formula; space group; case; functional; remark; result; experiment
GeSiP2; P3m1; -; r²SCAN+rVV10; -; magnetic moment 0.00 μB per atom; -
TiPt intermetallic; Cmcm; -; PBE; -; "density 12.54 g/cm³; cohesive energy 6.32 eV/atom; states at Fermi level 0.86 per eV per atom"; -
MS2-LiB; P63/mmc; -; r²SCAN+rVV10, harmonic; -; "lowest optical phonon at Γ (negative if imaginary) by r2SCAN 40 cm⁻¹; highest phonon at Γ without the LO shift by r2SCAN 699 cm⁻¹; lowest phonon among the waves that double the cell (negative if imaginary) by r2SCAN 35 cm⁻¹; top of the phonon spectrum by r2SCAN 832 cm⁻¹"; -
CsIn(CO3)2; R-3c; temperature: 300; r2SCAN; -; "mean lattice thermal conductivity with one isotope of each element at 300 K by the Boltzmann equation in r2SCAN 1.37 W/(m K); share of the heat-carrying phonons' scattering that is by four-phonon collisions at 300 K by the Boltzmann equation in r2SCAN 29 %; free path beyond which half of the heat is carried at 300 K by the Boltzmann equation in r2SCAN 10.0 nm"; -
lanthanum tin germanide La3Sn2Ge3; Cmcm; -; r²SCAN+rVV10; -; "highest plasma frequency of any direction 4.56 eV; difference between the highest and the lowest plasma frequency 3.60 eV"; -
Li2BeH4; Pmn21; no spin; r2SCAN; -; volume 9.3 Å³ per atom; Li2BeH4 (P21/c): volume = 8.76 Å³/atom (293 K, diffraction)
4Hc-TaSe2; P63mc; Sb substituting for Se (site 2 of 4), 1 in 24; rev-vdW-DF2; doubtful: it includes the strain energy of another functional's geometry; substitution energy 2.23 eV; -
K3AsO3; P2_13; -; HSE06; -; theoretical least direct gap 4.81 eV; -
hafnium platinum selenide HfPtSe4; P2/m; -; rev-vdW-DF2; doubtful: the gap is so narrow that the bands may be crossed or inverted; theoretical band gap 0.03 eV; -
iron titanium oxide Fe5Ti3O12; P1; -; r²SCAN+U; -; formation energy -2.36 eV per atom; -
TiO2 (titanium(IV) oxide); P-31m; treated as non-magnetic; r²SCAN+U; -; "shear modulus 131 GPa; Young's modulus 332 GPa"; TiO2 (P42/mnm): shear modulus = 111.6 GPa (Hill average of measured elastic constants), Young's modulus = 284.2 GPa (density 4250 kg/m3, read from graph)
LiMgPtSn intermetallic; F-43m; -; PBEsol; without LO-TO splitting; highest zone-center phonon 346 cm⁻¹; -
CuIr; P4/mmm; -; PET-OMAD-S (machine-learned potential); -; "elastic constant C44 99.83 GPa; Poisson's ratio (Hill average) 0.343; longitudinal speed of sound in a polycrystal 4.562 km/s; transverse speed of sound in a polycrystal 2.229 km/s; elastic Debye temperature 318.2 K"; -
HfTaCN; P4/mmm; on the lattice of TiTaCN; PBEsol; -; lowest optical phonon at the zone centre (negative if imaginary) 171.1 cm⁻¹; -
Cs3I2Cl3; P4/mmm; -; r²SCAN+rVV10; -; volume 44.9 Å³ per atom; -
Cs2TiCl6; Fm-3m; -; r²SCAN+rVV10; -; "density 3.34 g/cm³; energy above competing phases -73 meV/atom; cohesive energy 3.83 eV/atom"; density = 3.28 g/cm³ (298 K)
NbSiC2; P3m1; -; PBEsol; -; lowest optical phonon at the zone centre (negative if imaginary) 142.9 cm⁻¹; -
lithium magnesium vanadium fluoride LiMgVF7; P1; element: Li; r²SCAN+U; -; "mean binding energy of the Li 5.17 eV per atom; mean voltage for removing all the Li 5.17 V; swelling with the Li, against the emptied crystal -4.9 %; energy above rivals with all the Li removed 62 meV per atom; mean voltage of taking out all its Li 5.17 V"; -
TiH (titanium monohydride); P-42m; -; r2SCAN; -; formation energy -0.39 eV per atom; -
Mo3TiN4; Pm-3m; -; r2SCAN; -; lowest optical phonon at the zone centre (negative if imaginary) -352.5 cm⁻¹; -
gamma-CuBr; F-43m; at 0.5 GPa; PBEsol; -; bulk modulus 58 GPa; CuBr (F-43m) at ambient pressure: bulk modulus = 38.7 GPa
CrVO4-type gallium(III) phosphate; -; -; r2SCAN; -; magnetic moment 0.00 μB per atom; -
Na2HfF6; P21/c; -; r2SCAN; -; static dielectric constant 6.5; -
HgBe2P2; P-3m1; -; PBEsol; -; formation energy -0.02 eV per atom; -
potassium bismuth oxide KBiO2; C2/c; -; rev-vdW-DF2; -; volume 18.9 Å³ per atom; volume = 18.92 Å³/atom (diffraction)
BPH3F5; Cm; -; r²SCAN+D4; -; magnetic moment 0.00 μB per atom; -
half-Heusler HfNiSi; -; -; vdW-DF-cx; -; "elastic constant C44 92.70 GPa; Poisson's ratio (Hill average) 0.265; longitudinal speed of sound in a polycrystal 5.582 km/s; transverse speed of sound in a polycrystal 3.159 km/s; elastic Debye temperature 416.3 K"; -
U3NiRu2Al3 intermetallic; P-62m; -; r2SCAN; -; formation energy -0.47 eV per atom; -
zinc-blende GaSb; F-43m; -3.6% biaxial strain in the (001) plane; PBEsol; -; "shear modulus (Hill average) 31.47 GPa; Young's modulus (Hill average) 80.89 GPa; energy relative to the unstrained cell 21.75 meV/atom; mean in-plane stress, positive in tension -3.496 GPa; Poisson's ratio (Hill average) 0.285; longitudinal speed of sound in a polycrystal 4.245 km/s"; unstrained GaSb (F-43m): shear modulus = 34.2 GPa (isotropic average of measured elastic constants), Young's modulus = 85 GPa (polycrystal, 298 K), Poisson's ratio = 0.248 (isotropic average of measured elastic constants), longitudinal speed of sound = 4.26 km/s (298 K)
LiSiBO4; I-4; -; r²SCAN+rVV10; -; volume 9.3 Å³ per atom; volume = 9.29 Å³/atom (diffraction)
LuAsO4; I41/amd; -; PBE; -; formation energy -2.28 eV per atom; -
hexagonal diamond elemental silicon; P6_3/mmc; +1% (0001) biaxial strain; PBEsol; -; volume 20.3 Å³ per atom; unstrained Si (Fd-3m): volume = 20.02 Å³/atom (298 K, diffraction)